Simulation summary

Task: estimate the r²SCAN with HSE06 band edges result for the 6H-SiC(000-1)/V₂H interface (remark: this method failed its lab check).
Answer: electron barrier 0.84 eV and hole barrier 2.07 eV

Task: estimate the DFT-r2SCAN result for Sc₆TeSe₃S₂ (C2/m).
Answer: mean Bader basin volume (Sc) 11.5 Å³, mean Bader basin volume (Te) 34.2 Å³, mean Bader basin volume (Se) 29.8 Å³ and mean Bader basin volume (S) 25.8 Å³

Task: estimate the DFT-PBEsol result for Cu₃CoMg₄ (P4/mmm).
Answer: net moment 0.11 μB/atom

When BeO (bromellite, P63mc) is measured, the highest zone-centre phonon is 1097 cm⁻¹ (Raman).
Task: estimate the DFT-r2SCAN result for BeO (P63/m) (remark: without LO-TO splitting).
Answer: top optical phonon 1067 cm-1

Task: estimate the DFT-HSE06 result for CdPb₄S₅ (R-3m).
Answer: computed band gap 0.92 eV

Task: estimate the DFT-r2SCAN result for Cu₅Pt₆Nb (Cmmm).
Answer: states at Fermi level with spin-orbit coupling 0.35 per eV per atom and cohesive energy with spin-orbit coupling 5.06 eV/atom

Q: What does r²SCAN, against HSE06's band edges give for the H interstitial in chalcopyrite InCuS₂?
A: The defect's donor level, below the conduction-band bottom is 0.06 eV, the defect's acceptor level, above the valence-band top is 1.13 eV, the defect's deepest level, from the nearer band edge is 0.06 eV and the formation energy of interstitial H⁺ at the valence-band top is 0.84 eV.

Q: What does DFT-r2SCAN give for IrZrP (P-62m)?
A: The site moments (Ir) is 0.07 μB.

Task: estimate the DFT-r2SCAN result for AuBe5-type Cu₅Lu(100) (top layer half a plane of Cu, then Cu).
Answer: work function 4.25 eV

Q: What does DFT-r2SCAN give for AlCuV₂ (P2₁/m)?
A: The shear modulus is 60.2 GPa, the Young's modulus is 161 GPa, the Poisson ratio is 0.33, the density is 6.06 g/cm³, the hydrostatic bulk modulus is 159 GPa and the universal anisotropy index is 5.0.

Task: estimate the r²SCAN+rVV10 result for the Mg(10-10)/Zr₂Ni(110) interface.
Answer: work of separation 2.48 J/m², shortest distance across 2.59 Å and contact potential 0.106 eV

Q: What does DFT-r2SCAN give for CuRhCa₂N (P4/mmm)?
A: The colour CIELAB (L*) is 81, the colour CIELAB (a*) is -1, the colour CIELAB (b*) is 4 and the colour CIELAB (C*) is 4.

Q: What does PET-OMat-S (machine-learned potential) give for CaMgS2 (Cmcm) (remark: doubtful: the cell is unstable against strain in DFT)?
A: The shear modulus (Hill average) is 19.92 GPa, the Young's modulus (Hill average) is 53.09 GPa, the Poisson's ratio (Hill average) is 0.333, the longitudinal speed of sound in a polycrystal is 5.806 km/s, the transverse speed of sound in a polycrystal is 2.905 km/s and the elastic Debye temperature is 343.1 K.

Task: estimate the DFT-r2SCAN result for MgCuAs (P4/nmm) (at 300 K).
Answer: lattice thermal conductivity 1.6 W/(m K), isotopically pure lattice thermal conductivity 1.7 W/(m K), lattice thermal conductivity in 100 nm grains 1.3 W/(m K), lattice thermal diffusivity 0.68 mm²/s, isochoric heat capacity 2.40 MJ/(m³ K) and heat capacity weighted anharmonic linewidth percent of frequency 6.8

Q: What does DFT-r2SCAN give for the (131) surface of Fe3Pd2Pt (Cmmm) (ending in Fe3Pd2Pt over Fe3Pd2Pt)?
A: The tensile surface stress averaged over directions is 1.3 N/m.

Task: estimate the r²SCAN, against HSE06's band edges result for interstitial S in LaBiO3 (R3c).
Answer: defect's donor level, below the conduction-band bottom 2.70 eV

Task: estimate the optPBE-vdW result for a Si atom occupying a Co lattice site in χ-Co₃W (1 of 18 replaced).
Answer: density of states within about 0.4 eV of the Fermi level 0.900 states/eV per atom, net spin moment of the cell 0.000 μB and largest spin moment on one atom 0.001 μB

Q: What does DFT-r2SCAN give for a random alloy of Ni3Si0.75Sn0.25 (Pm-3m)?
A: The volume is 10.9 Å³/atom.

Task: estimate the r²SCAN+rVV10 result for GaLa₄AsSe₂ (P2/m).
Answer: quadrupole coupling size (As) 13.4 MHz and highest NQR line (As) 6.72 MHz

Measurements on InAgTe2 (I-42d) find a volume of 33.02 Å³/atom (diffraction).
Q: What does DFT-r2SCAN give for InAgTe₂ (I-42d)?
A: The volume is 34.1 Å³/atom.

Q: What does r²SCAN+rVV10 give for GaTlCl₄ (Pnma)?
A: The electrons per atom (filled shells, Tl 6s) is 2.0, the band centre from the valence band top (filled shells, Tl 6s) is -2.47 eV, the electrons per atom (filled shells, Tl 6p) is 0.6, the electrons per atom (filled shells, Ga 4s) is 0.8, the band centre from the valence band top (filled shells, Ga 4s) is -7.79 eV and the electrons per atom (filled shells, Ga 4p) is 1.5.

Q: What does DFT-r2SCAN give for Y2ZnS4 (Pnma)?
A: The field gradient Vzz (Zn) is -1.51 ×10²¹ V/m², the field gradient's asymmetry (Zn) is 0.77, the quadrupole coupling size (Zn) is 4.46 MHz and the highest NQR line (Zn) is 1.23 MHz.

Q: What does DFT-r2SCAN give for a neutral La vacancy in La2TiO5 (Pnma) (site 4c at 0.14 0.25 0.56, La-rich)?
A: The defect formation energy is 12.69 eV.

Task: estimate the r²SCAN+rVV10 result for RhCdRbCl₆ (P312).
Answer: distance to the next valence band 0.00 eV

Q: What does DFT-r2SCAN give for Pd₆Ba₂SbP (R-3m)?
A: The states at the Fermi level per eV per atom of its element (Ba 5d) is 0.34, the states at the Fermi level per eV per atom of its element (Pd 4d) is 0.37, the states at the Fermi level per eV per atom of its element (Sb 5s) is 0.028, the states at the Fermi level per eV per atom of its element (Sb 5p) is 0.95 and the states at the Fermi level per eV per atom of its element (P 3p) is 0.39.

Q: What does DFT-HSE06 give for WTl₂Cl₆ (I4/mmm)?
A: The computed least direct gap is 1.34 eV.

Task: estimate the r²SCAN+rVV10 result for the In(101)/NbSe₂(0001) interface.
Answer: work of separation 0.940 J/m², shortest distance across 2.80 Å and contact potential -1.80 eV

Task: estimate the DFT-HSE06 result for ScCeNa₂Se₄ (P2/m).
Answer: computed least direct gap 2.45 eV

Q: What does DFT-HSE06 give for Zn₃BO₇P (Cm)?
A: The electronic permittivity is 2.94, the refractive index is 1.72, the birefringence is 0.021, the reflectance below the gap is 0.069 and the electronic polarisability is 12.3 Å³ per formula unit.

Q: What does r²SCAN+rVV10 give for C₁₂H₁₃ClO (Cc)?
A: The quadrupole coupling size (Cl) is 68.8 MHz and the highest NQR line (Cl) is 34.5 MHz.

Task: estimate the DFT-r2SCAN result for Ga₂Pt₄MgY (R-3m).
Answer: interband ε2 (0.5 eV) 74, interband ε2 (0.75 eV) 58, interband ε2 (1 eV) 44, interband ε2 (1.25 eV) 38, interband ε2 (1.5 eV) 25 and interband ε2 (2 eV) 17

Task: estimate the DFT-r2SCAN result for A15 SnNb₃.
Answer: absorption of a small sphere in water (400 to 700 nm) 11 μm²/μm³ and absorption of a small sphere in water (700 to 1350 nm) 4.1 μm²/μm³